- orthorhombic Gd$_{2}$Ba$_{3}$P$_{4}$S$_{16}$ (space group Pbcn, no. 60): PBEsol volume 24 Å³ per atom [measured: volume = 24.87 Å³/atom (293 K, diffraction)]
- tetragonal Ta$_{2}$HfZnO$_{8}$ (space group P$\bar{4}$2$_{1}$m, no. 113): HSE06 electronic permittivity 4.47, lowest optical vibration at Γ 47 cm⁻¹, highest vibration at Γ, with the longitudinal shift 906 cm⁻¹
- tetragonal Cu$_{4}$PtLa$_{2}$Ge$_{3}$ (space group P$\bar{4}$m2, no. 115): r2SCAN unscreened plasma energy of free electrons 4.10 eV, least unscreened plasma energy over polarisations 3.11 eV, lowest plasmon 14.15 eV, plasmonic quality −ε1/ε2 at 633 nm 0.27, sunlight absorbed by an opaque piece 42 %, daylight through a 10 nm film 30 %
- tetragonal Au$_{4}$Cu$_{2}$La (space group I4/mmm, no. 139): r2SCAN interband ε2 (3 eV) 9.3, interband ε2 (5 eV) 7.2